Computed values

With r2SCAN, we obtain for LaRh6Ge4 [P-6m2] a volumetric mass density of 10.04 g cm⁻³, an energy relative to the most stable decomposition products of -41 meV per atom, an E<sub>coh</sub> per atom of 5.52 eV atom⁻¹ and a N(E<sub>F</sub>) of 0.34 per eV per atom.
Calculations on orthorhombic Cu<sub>2</sub>HOI [Pnma, no. 62] (at a pressure of 4 GPa) with PBE yield a computed band gap E<sub>g</sub> of 0.8 eV.
Calculations on trigonal YZnSnH [P3m1, no. 156] with r2SCAN yield a volumetric mass density of 6.33 g cm⁻³, an energy relative to the most stable decomposition products of 67 meV per atom and an E<sub>coh</sub> per atom of 3.32 eV atom⁻¹.
Calculations on LuPt2B [P6222] with r2SCAN yield a volumetric mass density of 15.17 g cm⁻³, an energy relative to the most stable decomposition products of -77 meV per atom, an E<sub>coh</sub> per atom of 6.55 eV atom⁻¹ and a N(E<sub>F</sub>) of 0.19 per eV per atom.
With r²SCAN+rVV10, we obtain for hexagonal Ti<sub>2</sub>Sn [P6<sub>3</sub>/mmc, no. 194] (remark: the magnetic order is undecided) a magnetic moment per atom of 0.0 μ_B/atom.
In experiments on La2O3 (C-form, Ia-3), the optical gap is 5.6 eV (film, onset of strong absorption, UV absorption edge). Calculations on A-type La<sub>2</sub>O<sub>3</sub> (-2.4% equibiaxial strain in (0001), other strain components zero) with PBEsol yield a computed E<sub>g</sub> (direct) of 3.834 eV.
With PBEsol+D3, we obtain for tetragonal Mg<sub>2</sub>HgSSe<sub>2</sub> [I-4m2, no. 119] a harmonic mean of the directional hole effective masses of 0.365 m₀.
With r2SCAN, we obtain for vacancy-ordered double perovskite caesium hexachloroplatinate a VRH Poisson's ratio of 0.262, a longitudinal acoustic velocity (polycrystalline average) of 2.346 km s⁻¹, a transverse elastic wave velocity in the polycrystal of 1.331 km s⁻¹ and a Debye temperature derived from elastic moduli of 141.1 K.
With r2SCAN, we obtain for CsLi3Cl4 [Cmcm] a volumetric mass density of 2.66 g cm⁻³, an energy relative to the most stable decomposition products of 18 meV per atom and an E<sub>coh</sub> per atom of 3.43 eV atom⁻¹.
With r2SCAN, we obtain for perovskite NaOsO<sub>3</sub> a volumetric mass density of 8.03 g cm⁻³ and an E<sub>coh</sub> per atom of 4.98 eV atom⁻¹.
With HSE06@PBE, we obtain for a two-dimensional crystal of Sb<sub>2</sub>Se<sub>2</sub>Te (2L, parallel orientation, Se eclipsing Se) a computed E<sub>g</sub> (direct) of 0.627 eV.
With PBE, we obtain for hcp Sc [P6<sub>3</sub>/mmc, no. 194] (at a pressure of 3 GPa) a DOS near E<sub>F</sub> (about ±0.2 eV) of 1.917 states/eV per atom, an average Fermi velocity of 2.381 10⁵ m/s, a direction-averaged ω<sub>p</sub> of 3.975 eV, a ħω_p,ab of 3.242 eV, a free-carrier plasma energy in the c direction of 5.135 eV and a ⟨ρλ⟩ (orientational average) of 8.634 10⁻¹⁶ Ω m².
In the lab, unstrained HfO2 (phase not stated) shows an electronic permittivity of 4 (refractive index squared). With PBEsol, we obtain for t-HfO<sub>2</sub> (+1% (001) biaxial strain) a mean electronic dielectric constant ε<sub>∞</sub> of 5.143.
Calculations on orthorhombic Ti<sub>3</sub>Mo<sub>2</sub>Si<sub>3</sub>C [C222<sub>1</sub>, no. 20] with r2SCAN yield a volumetric mass density of 5.93 g cm⁻³, an energy relative to the most stable decomposition products of 44 meV per atom, an E<sub>coh</sub> per atom of 5.93 eV atom⁻¹ and a N(E<sub>F</sub>) of 0.59 per eV per atom.
Calculations on tetragonal Rb<sub>2</sub>BaCl<sub>4</sub> [I4/mmm, no. 139] with r²SCAN+rVV10 yield a ΔE<sub>f</sub> of -2.4 eV atom⁻¹.
With r2SCAN, we obtain for cubic PmHg<sub>7</sub> [Fm-3m, no. 225] a ΔE<sub>f</sub> of -0.2 eV atom⁻¹.
When BaAl2Si2 (Pnma) is measured, the volume is 23.17 Å³/atom (90 K, diffraction). Calculations on tetragonal BaAl<sub>2</sub>Si<sub>2</sub> [I4/mmm, no. 139] with PBEsol yield a volume per atom of 21 Å³/atom.
With PBE, we obtain for CsFeSi2O6 [Fdd2] a ΔE<sub>f</sub> of -2.2 eV atom⁻¹.
With r²SCAN+U+rVV10, we obtain for monoclinic Cs<sub>2</sub>MoICl<sub>5</sub> [C2/m, no. 12] a volumetric mass density of 4.01 g cm⁻³ and an energy relative to the most stable decomposition products of 72 meV per atom.
With PBEsol, we obtain for orthorhombic ZrTi<sub>3</sub>N<sub>2</sub> [Amm2, no. 38] a ΔE<sub>f</sub> of -1.4 eV atom⁻¹.
Calculations on tetragonal KPdPS<sub>4</sub> [P4<sub>2</sub>/mnm, no. 136] with r²SCAN+rVV10 yield a volumetric mass density of 2.65 g cm⁻³, an energy relative to the most stable decomposition products of 8 meV per atom and an E<sub>coh</sub> per atom of 3.75 eV atom⁻¹.
With PBE, we obtain for rhombohedral TlYS<sub>2</sub> [R-3m, no. 166] a volume per atom of 27 Å³/atom.
Experimentally, As2O3 (P21/c) has a density of 4020 kg/m³ (monoclinic (claudetite II)). With r²SCAN+D4, we obtain for claudetite II (As<sub>2</sub>O<sub>3</sub>) a volumetric mass density of 3.91 g cm⁻³ and an energy relative to the most stable decomposition products of 25 meV per atom.
With r²SCAN+U, we obtain for Sr2FeO4 [I4/mmm] a volumetric mass density of 5.30 g cm⁻³, an energy relative to the most stable decomposition products of -21 meV per atom and a N(E<sub>F</sub>) of 0.09 per eV per atom.
Calculations on BaTi(PO4)2 [C2/m] (gap: G0W0) with the Bethe-Salpeter equation (on r²SCAN's bands, from G0W0's gap) yield a computed lowest dipole-allowed excitonic transition energy (using the G_0W_0 gap) of 4.47 eV.
Calculations on matlockite-type BaFCl with PBEsol yield a lowest ω<sub>opt</sub>(Γ) (< 0 if imaginary) of 80.22 1/cm, a lattice thermal conductivity (κ<sub>xx</sub> + κ<sub>yy</sub> + κ<sub>zz</sub>)/3 at room temperature of 2.720 W/m·K, a lattice thermal conductivity perpendicular to the c axis at room temperature of 3.086 W/m·K, a c-axis lattice thermal conductivity at room temperature of 1.989 W/m·K and a mean phonon thermal conductivity κ<sub>ph</sub> at room temperature, excluding phonon-isotope scattering of 2.733 W/m·K.
With PBEsol, we obtain for K2NiF4-type Ba<sub>2</sub>SnO<sub>4</sub> (at a pressure of 3 GPa) an average electron effective mass of 0.39 m₀.
Calculations on orthorhombic FeSb [Pnma, no. 62] (NM calculation) with r2SCAN yield a computed band gap E<sub>g</sub> of 0.0 eV.
Calculations on ScUO4 [P4/mmm] with r2SCAN yield a volumetric mass density of 8.24 g cm⁻³, an E<sub>coh</sub> per atom of 7.12 eV atom⁻¹ and a N(E<sub>F</sub>) of 0.15 per eV per atom.
With r2SCAN, we obtain for hexagonal BaSn<sub>2</sub> [P6<sub>3</sub>/mmc, no. 194] a magnetic moment per atom of 0.0 μ_B/atom.
Calculations on monoclinic NaB<sub>2</sub>F<sub>7</sub> [P2<sub>1</sub>, no. 4] with r²SCAN+rVV10 yield a volumetric mass density of 2.23 g cm⁻³ and an E<sub>coh</sub> per atom of 5.11 eV atom⁻¹.
With HSE03, we obtain for trigonal Zn<sub>6</sub>P<sub>3</sub>BrCl<sub>2</sub> [P31m, no. 157] a computed E<sub>g</sub> (direct) of 0.372 eV.